Simulation summary

At the r2SCAN level, lithium tin iodide (LiSn₂I₅) (C2) (uniaxial [100] strain of -1%) (remark: without LO-TO splitting) shows a maximum zone-center phonon frequency (no LO-TO splitting) of 217 cm^-1.
At the r2SCAN level, intermetallic W₄PtCuAl₁₀ (I4/mmm) shows an a-axis lattice constant of 5.368 Å and a cell length c of 16.43 Å.
At the r2SCAN level, intermetallic Sr₃Al₄Sn₂ (P6̄2m) shows an elastic constant C11 of 71.5 GPa, an elastic constant C12 of 27.1 GPa, an elastic constant C13 of 35.2 GPa, an elastic constant C33 of 71.4 GPa and an elastic constant C44 of 34.9 GPa.
At the r2SCAN level, an intermetallic Nb₃Ga₂(3 1 0) slab (P4/mbm) shows a γ_surf of 2.4 J/m^2.
At the r2SCAN shifted to the HSE06 gap + spin-orbit coupling level, bismuth tin sulfide (Bi₄SnS₇) (P2₁/m) shows a calculated absorption onset relative to the band gap of 0.29 eV, an absorption threshold for vertical transitions at α = 10 μm⁻¹ of 1.85 eV, an absorption coefficient at 589 nm from direct transitions of 20 per μm and an ideal solar cell efficiency for a 0.5 μm thick absorber with direct absorption only of 20.5 %.
At the r2SCAN with HSE06 band edges level, a hydrogen interstitial in scandium aluminum nitride (ScAl₇N₈) (Cm) (at the defect's most favorable μ limit) shows a formation energy (E_F = E_g/2) of 1.54 eV.
At the r2SCAN+U+rVV10 level, CuC2O4·3H2O (Pcca) shows a spontaneous magnetization of 0.076 T.
According to r2SCAN, lanthanum palladium gold germanide (La₂PdAu₃Ge₄) (P4mm) has a Fermi-level DOS including spin-orbit effects of 0.38 per eV per atom.
According to r2SCAN with HSE06 band edges, a magnesium substitutional on gallium in strontium gallium oxide (Sr₅Ga₆O₁₄) (P2₁/c) (4e Wyckoff site, (x, y, z) = (0.27, 0.09, 0.75)) has a (0/1-) level relative to the valence band maximum of 1.38 eV and a (0/1-) level's depth below the conduction band minimum of 3.39 eV.
At the r2SCAN shifted to the HSE06 gap + spin-orbit coupling level, AuPF6 (Fm-3m) shows a RI (long-wavelength limit) of 1.40, an ion-clamped dielectric constant of 1.96, a refractive index at 589 nm of 1.41, an Abbe's number of 46, an absorption threshold for vertical transitions at α = 1 μm⁻¹ of 3.70 eV and a calculated absorption onset relative to the band gap of 0.69 eV.
According to r2SCAN, intermetallic Ta₆RhPt₅ (Immm) has a lightness (L*) of 82, an a* of -1, a b* of 4 and a CIELAB chroma C* of 4.
At the r2SCAN level, a dilute Pt solute in HfPdSb (Pnma) (remark: it replaces Sb) shows a solution enthalpy at the solid solubility limit of 0.13 eV and a solute relaxation volume of -0.3 Å³ per solute atom.
At the r2SCAN level, Al₅As₃Se₃ (Pmm2) shows a B/G ratio of 1.73, a v_l of 4.99 km s⁻¹, a v_t of 2.85 km s⁻¹, an average speed of sound of 3.17 km s⁻¹, a θ_Debye of 326 K and a theoretical minimum κ_L of 0.71 W/(m K).
According to r2SCAN+rVV10, InNaGeS₃ (P2₁/m) has an energy above hull (E_hull) of 36 meV/atom, a cohesion energy of 3.66 eV/atom and a ρ of 3.83 g/cm^3.
According to r2SCAN+U+rVV10, CoSb₂O₃Br₂ (P1̄) has an AFM–PM transition temperature T_N of 5.6 K, a magnetic transition temperature from mean-field theory (MFT) of 17 K, a Curie–Weiss θ of -17 K, a magnon bandwidth of 2.9 meV and a largest spin-wave velocity of 2.1 km s⁻¹. As measured, CoSb2O3Br2 (P-1) has a Néel temperature of 9 K (roughly).
At the HSE06 + spin-orbit coupling level, the AlAs/AlAs₁₋ₓPₓ (x = 0.125) heterojunction, (001) orientation, at the in-plane lattice constant of GaAs shows a conduction band step from AlAs to AlAs₀.₈₇₅P₀.₁₂₅ of -0.051 eV, a valence band step from AlAs₀.₈₇₅P₀.₁₂₅ to AlAs of 0.053 eV, a calculated band gap E_g of AlAs of 1.971 eV and a calculated band gap E_g of AlAs₀.₈₇₅P₀.₁₂₅ of 1.974 eV.
According to r2SCAN, intermetallic MgZrNiZn (F4̄3m) has an imaginary part of the dielectric constant due to interband transitions at 0.5 eV of 39, an imaginary part of the dielectric constant due to interband transitions at 0.75 eV of 63, an imaginary part of the dielectric constant due to interband transitions at 1 eV of 45, an imaginary part of the dielectric constant due to interband transitions at 1.25 eV of 33, an imaginary part of the dielectric constant due to interband transitions at 1.5 eV of 18 and an imaginary part of the dielectric constant due to interband transitions at 2 eV of 13.
According to r2SCAN, Al₄NPAs₂ (P4̄m2) has a lowest zone-center optical phonon frequency (negative if imaginary) of 95.22 cm^-1, a Tr(κ_L)/3 at room temperature of 23.40 W/(m K), a lattice thermal conductivity κ_⊥ (normal to c) at room temperature of 26.45 W/(m K), a κ_L,c(300 K) of 17.31 W/(m K) and an isotopically pure lattice thermal conductivity κ_pure at room temperature, averaged over x, y and z of 23.40 W/(m K).
According to HSE06, strontium gold copper germanide (SrAuCuGe₂) (I4̄m2) has a bulk modulus B_0 of 77 GPa.
At the PBEsol+D3(BJ) level, Rb₂CsBr₃F₆ (C2/m) shows an average electron effective mass of 1.09 m_0.
At the r2SCAN level, the (1 0 0) face of cobalt nickel silicide (CoNi₃Si₈) (Pm3̄m) (top layer a half layer of Ni, then 4 Si) shows a γ_surf of 1.9 J/m^2.
According to r2SCAN+rVV10, KHgPuSe3 (Cmcm) has a principal EFG component V_zz at the K site of 0.129 ×10²¹ V/m², a potassium electric field gradient (EFG) asymmetry parameter of 0.19, a K quadrupolar coupling constant C_Q (absolute value) of 0.188 MHz and a highest nuclear quadrupole resonance frequency of potassium of 0.095 MHz.
According to r2SCAN+rVV10, Ba₆AsSe₂Br₃ (C2/m) has a Ba 5d contribution to N(E_F) in states per eV per Ba atom of 0.61, an As 4s contribution to N(E_F) in states per eV per As atom of 0.001, an As 4p contribution to N(E_F) in states per eV per As atom of 0.044, a Se 4p contribution to N(E_F) in states per eV per Se atom of 0.027 and a Br 4p contribution to N(E_F) in states per eV per Br atom of 0.027.
According to DD-RSH-CAM, a titanium substitutional on aluminum in YAG (Al₅Y₃O₁₂) (Wyckoff position 16a (0, 0, 0)) has a zero-phonon energy for hole capture at a centre of charge 0 of 4.87 eV, a lattice relaxation energy for hole capture by the 0 charge state of 1.30 eV, an average phonon energy for hole capture in charge state 0 of 82 meV, a lower bound to the Huang-Rhys S factor for hole capture at a centre in charge state 0 of 15.9, a classical NMP hole-capture barrier (initial charge state 0) of 2.45 eV and a PL peak position for radiative hole capture by the 0 charge state of 3.57 eV.